Compound	Symmetry	System	Functional	Remark	Result	lab value
LiAgTa2O6	R3	-	hybrid DFT (HSE06)	-	computed band gap 3.88 eV	-
Cs4TeS5	P1	-	r2SCAN+rVV10	-	change of the mean refractive index with pressure 82.86 10⁻³ per GPa; largest stress-optic coefficient 77.7 per TPa; largest acousto-optic figure of merit for longitudinal sound 261.35 10⁻¹⁵ s³/kg; largest Brillouin figure n⁷p²/ρv 2754.7 10⁻⁹ m² s/kg	-
LaIr2Al2	P4/nmm	(103) surface plane	DFT-PBE	-	work function 3.92 eV	-
B2 AuZn	Pm-3m	-0.5% uniaxial strain along [111]	DFT-PBEsol	-	lowest optical phonon at the zone centre (negative if imaginary) 142.8 cm⁻¹	-
KRu2As2	I4/mmm	-	r2SCAN+rVV10	-	volume 21.0 Å³/atom	-
NiGe3P4	I-42m	-	r2SCAN+rVV10	-	formation energy -0.17 eV/atom	-
Tl2ZrS3	P2_1/m	-	DFT (r2SCAN)	-	density 6.32 g/cm³; energy above competing phases -17 meV/atom; cohesive energy 4.30 eV/atom	-
Na2HCl	P4/mbm	-	WC	-	computed band gap 2.64 eV	-
Y6Se11	C222	-	DFT (r2SCAN)	-	density 5.77 g/cm³; energy above competing phases 22 meV/atom; cohesive energy 5.01 eV/atom; states at Fermi level 0.05 per eV per atom	-
LiReN2	P6_3/mmc	temperature: 300	Boltzmann equation in PET-MAD, on a structure that the potential relaxed and DFT didn't	-	mean lattice thermal conductivity at 300 K by the Boltzmann equation in a learned potential 29.34 W/(m K); lattice thermal conductivity in its best direction at 300 K by the Boltzmann equation in a learned potential 41.27 W/(m K); lattice thermal conductivity in its worst direction at 300 K by the Boltzmann equation in a learned potential 5.48 W/(m K); ratio of the best direction's lattice thermal conductivity to the worst's at 300 K by the Boltzmann equation in a learned potential 7.53; mean lattice thermal conductivity with one isotope of each element at 300 K by the Boltzmann equation in a learned potential 29.88 W/(m K); mean width of the phonons, as a share of their frequency, at 300 K by the Boltzmann equation in a learned potential 1.7 %	-
KSrH3	R3c	-	hybrid DFT (HSE06)	-	computed least direct gap 4.33 eV	-
ordered Si0.5Ge0.5	P-3m1	-	MACE-MPA-0 (machine-learned potential)	-	volume 21.9 Å³/atom	-
ordered Cs0.75Rb0.25F	Pm-3m	-	HSE06@PBE	-	computed band gap 7.35 eV	-
LaNiSiH	P-6m2	-	DFT (r2SCAN)	-	computed band gap 0.00 eV	-
ScCr3Se4S2	C2/m	-	r2SCAN+rVV10	-	volume 20.0 Å³/atom	-
beta-strontium bromide	Fm-3m	-	an estimate of Eu²⁺'s light (r2SCAN+U ΔSCF and a learned potential's force constants)	-	estimated Stokes shift of Eu²⁺ 0.11 eV; estimated width of Eu²⁺'s emission band at 300 K 127 meV	-
CsKSe	F-43m	(110) surface, 14.2 Å film	DFT-PBEsol	-	computed band gap 1.66 eV	-
monoclinic Ba2BiTaO6	-	-	r2SCANh	-	computed band gap 3.49 eV	Ba2BiTaO6 (R-3): band gap = 3.2 eV (film, 40 nm, optical absorption)
Ba2ScIrO6	Fm-3m	-	DFT (r2SCAN)	-	formation energy -2.64 eV/atom	-
CsAu3	P63/mmc	-	DFT-PBEsol	-	density 10.25 g/cm³; states at Fermi level 0.34 per eV per atom	-
Na2Zn6O7	C2/m	-	DFT (r2SCAN)	-	formation energy -1.56 eV/atom	-
NiIn2	I4/mcm	-	DFT-PBEsol	-	lowest optical phonon at the zone centre (negative if imaginary) 87.93 cm⁻¹; resistivity from phonons at 300 K (in the basal plane) 8.911 μΩ cm; resistivity from phonons at 300 K (along c) 14.56 μΩ cm; electron-phonon coupling constant λ 0.399; electrons' mean free path at 300 K 11.37 nm	-
SbOCl2	P-1	-	r2SCAN+D4	-	density 3.56 g/cm³	-
L12 Pd3Au	Pm-3m	-	DFT (r2SCAN)	doubtful	density of states within about 0.4 eV of the Fermi level 1.265 states/eV per atom	-